First-principles data

MgZrTiO₅(001) surface (C2/m), 10.2 Å film by HSEsol => calculated band-gap energy 3.5 eV
MgHgS₂ (Pmc2₁) by DFT-HSE06 => calculated band-gap energy 2.2 eV
Cu₂CoFe₃(PO₄)₆ (R3) by DFT-HSE06 => calculated band-gap energy 1.1 eV
CoMn2N2 (I4/mmm) by DFT-HSE06 => calculated band-gap energy 0.0 eV
NiSbTe (P2₁/c) by DFT-HSE06 => calculated band-gap energy 0.0 eV
PdSeO₄ (C2/c) by DFT-HSE06 => calculated band-gap energy 3.3 eV
CuTaN2 (I41/amd) by DFT-HSE06 => calculated band-gap energy 1.5 eV; vs observed: CuTaN2 (R-3m): optical gap 1.5 eV (powder, diffuse reflectance)
Gd₂MoO₃(SeO₃)₃ (P1̄) by DFT-HSE06 => calculated band-gap energy 4.2 eV
Co2FeAl (Fm-3m) by DFT-HSE06 => calculated band-gap energy 0.0 eV
ScAlO₃ perovskite (Pnma) by HISS => calculated band-gap energy 7.6 eV
Hf3SSe5 (P31m) by HSE06+D3(BJ) => calculated band-gap energy 1.3 eV
Sr₂Si₅N₈ (Pmn2₁), on the r2SCAN structure by QSGW => calculated band-gap energy 6.0 eV; vs observed: optical gap 4.68 eV (at an unstated temperature, by diffuse reflection, on a powder)
PdPtBi2O8 (P2/m), +0.5% biaxial strain in the (100) plane by DFT-r2SCAN => calculated band-gap energy 0.0 eV
Ga₃AlBP₅ (R3m), -2.25% uniaxial strain along [11-20] by r2SCAN+SOC => calculated band-gap energy 0.9 eV
Sr₂RuPbC₂₄H₂₄Cl₈ (P1̄) by DFT-HSE06 => calculated band-gap energy 1.8 eV
AgMo₂O₂(PO₄)(P₂O₇) (P2₁/c) by r2SCAN+U => calculated band-gap energy 2.2 eV
Tl₂Pb₂TeO₆ (C2/m) by DFT-HSE06 => calculated band-gap energy 2.6 eV
Ca₆SiGeO₂ (Fm3̄m) by DFT (LDA) => calculated band-gap energy 0.0 eV; vs observed: Ca6SiGeO2 (alloy, Pnma): band gap 0.84 eV (diffuse reflectance)
BaAgPS₄ (I4̄) by DFT-HSE06 => calculated band-gap energy 3.6 eV
HoPtGe (Pnma) by DFT-r2SCAN (remark: 4f levels left out) => calculated band-gap energy 0.0 eV
ZnSe (R3m) by DFT-r2SCAN => calculated band-gap energy 1.9 eV; vs observed: ZnSe (F-43m): band gap 2.58 eV (298 K)
Cd₃AsIBr₂ (Pm) by DFT-HSE06 => calculated band-gap energy 1.7 eV
Y₂ScInN₄ (P4/mmm), +3% biaxial strain in the (001) plane, other dimensions held by DFT-HSE06 => calculated band-gap energy 0.3 eV
Cs₄GeSiS₆ (Cm) by r2SCAN+rVV10 => calculated band-gap energy 2.9 eV
H₄SnNCl₃ (R3), at 1.5 GPa by DFT (LDA) => calculated band-gap energy 0.9 eV
Ag9Au (Pmmm) by DFT-HSE06 => calculated band-gap energy 0.0 eV
CsTlTe (C2/m) by r2SCAN+rVV10 => calculated band-gap energy 1.5 eV
CaMgLuWO₆ (Cm) by DFT-PBEsol => calculated band-gap energy 0.0 eV
cubic double perovskite Sr₂AlTaO₆ by HSEsol => calculated band-gap energy 5.1 eV
Li2C2O4 (P21/c) by DFT-r2SCAN => calculated band-gap energy 3.8 eV
SrRe₂O₈ (P3̄m1) by DFT-HSE06 => calculated band-gap energy 5.5 eV
HfRu₂Ge(110) surface (Fm3̄m), 4.4 Å film by DFT-HSE06 => calculated band-gap energy 0.0 eV